DFT results

formula	space group	case	functional	remark	volume per atom [Å^3/atom]	expt.
Li4Mn3V(PO4)4	Pm	-	r²SCAN+U	-	10.7	-
Rb2FeBr4	P-1	-	r²SCAN+U+rVV10	-	34.6	-
PdN2F14	I4/m	ε_biax = +1.5% in the (001) plane	HSE06+D3	-	13.2	-
ZrTi3Se12	Cm	ε_[100] = -1%, uniaxial	rev-vdW-DF2	-	21.6	-
CaHfIr2Al	I-4m2	-	HSE06	-	20.0	-
Cu2MoCl6	R-3	-	rev-vdW-DF2	-	21.6	-
ZrSn5Ga2O2	Amm2	-	HISS	-	20.5	-
BaSr3Mg2As4	Cm	-	r²SCAN	-	29.9	-
monoclinic CrCl3	-	-	PBE0	-	26.3	CrCl3 (P3212): volume = 22.60 Å³/atom (diffraction)
Rb2CaMgBi2	P-4m2	-	r²SCAN	-	39.3	-
GexSn1−xTe (x = 0.244)	Fm-3m	configurationally random alloy	r²SCAN+rVV10	The cell didn't keep the structure that is given, since the atoms of one kind of site moved 0.12 Å together, so its values are those of a distorted form	30.9	-
Mg4MnCd3S4Te4	Cm	-	r²SCAN	-	28.4	-
Mg2Cu2Zn	Immm	-	r²SCAN	-	15.9	-
BeAg2GeSe4	I-42m	-	HISS	-	22.9	-
CaAu2Ag2	I4/mmm	-	PET-OMat-S (machine-learned potential)	-	22.0	-
Pd8Sn2Se	C2/m	-	r²SCAN	-	16.5	-
Na2MnH9	P-62m	-	r²SCAN	-	8.1	-
Zn2Lu2AlGaSe2Te6	P1	-	r²SCAN	-	32.5	-
In	I4/mmm	ε_[001] = +2%, uniaxial	r²SCAN+SOC	-	26.3	unstrained In (I4/mmm): volume = 26.02 Å³/atom (diffraction)
C13H14O4	P-1	-	r²SCAN+rVV10	-	9.4	-
Rb2PdF5	P4/mmm	at 2.5 GPa	PET-MAD-S 1.6 (machine-learned potential)	-	17.4	-
cubic SrF2	Fm-3m	-	AFQMC	-	16.2	volume = 15.54 Å³/atom (diffraction)
CO2	P4_2/mnm	starting from the P42/mnm structure	r²SCAN+D3(BJ)-ATM	-	14.1	CO2 (Pa-3): volume = 14.82 Å³/atom (150 K, diffraction)
Sn3SeS5	R3	ε_[11-20] = -0.75%, uniaxial	rVV10	-	24.1	-